* Mg1 N1 Na1 (space group #40): DFT-HSE06 (remark: doubtful: it includes the strain energy of another functional's geometry) formation energy per atom 0.09 eV per atom
* Ta2ZrC3 (space group P4/nmm): DFT-HSE06 formation energy per atom -0.84 eV per atom
* Cu1 Pt2 Zn4 (space group #14): DFT-r2SCAN formation energy per atom -0.34 eV per atom
* CuMn3Br8 (space group C2/m): r2SCAN+U+rVV10 formation energy per atom -1.03 eV per atom
* TlAgTe (space group Pnma): DFT-HSE06 formation energy per atom -0.29 eV per atom [experiment: formation enthalpy = -64 kJ/mol (at 298 K, by electromotive force measurements)]
* Co2 Pb3 Ru1 (space group #51): DFT-r2SCAN formation energy per atom 0.34 eV per atom
* Cd1 Ni2 Y2 (space group #127): DFT-PBEsol formation energy per atom -0.43 eV per atom
* C₅H₄ClIN₄O (space group #14): r2SCAN+rVV10 formation energy per atom -0.16 eV per atom
* Al7P2As2Sb3 (space group R3m): MACE-MPA-0 (machine-learned potential) formation energy per atom -0.33 eV per atom
* Ta2Co2AlSb (space group I-42d): DFT-r2SCAN formation energy per atom -0.35 eV per atom
* HfTe₂ (hafnium(IV) telluride) (space group #186): r2SCAN+rVV10 formation energy per atom -0.97 eV per atom
* Ba1 Ca1 La2 Te4 (space group #10): r2SCAN+rVV10 formation energy per atom -1.87 eV per atom
* TeCl₄ (tellurium(IV) chloride) (space group #15): DFT (LDA) formation energy per atom -0.80 eV per atom [experiment: formation enthalpy = -326.4 kJ/mol (298 K)]
* P3O7 (space group Pnma): DFT-r2SCAN formation energy per atom -2.05 eV per atom
* Pb3UO6 (space group Pnma): DFT-r2SCAN formation energy per atom -2.12 eV per atom
* Ca6 Pt1 Rh2 (space group #71): DFT-r2SCAN formation energy per atom -0.44 eV per atom
* Y2Ru5Zn5 (space group Pmmm): DFT-r2SCAN formation energy per atom -0.20 eV per atom
* Cd1 O2 Zn1 (space group #115): DFT-r2SCAN formation energy per atom -1.37 eV per atom
* Cd2 Hg1 Mg1 Se4 (space group #25): PET-OMAD-S+D3(BJ) (machine-learned potential) formation energy per atom -0.56 eV per atom
* Ge1 Rb1 S2 Se1 Tl1 (space group #12): r2SCAN+rVV10 formation energy per atom -0.80 eV per atom
* Br1 H2 Lu1 (space group #166): HSE06+D3(BJ) formation energy per atom -1.29 eV per atom
* Sr2AgTl (space group P21/m): PET-OMat-S (machine-learned potential) (remark: doubtful: it relaxed to a cell whose proportions differ from the given one's by over 8%) formation energy per atom -0.33 eV per atom
* O1 Sc4 Y1 (space group #63): DFT-r2SCAN formation energy per atom -0.94 eV per atom
* InAlSe2 (space group I4/mcm): HSEsol formation energy per atom -0.77 eV per atom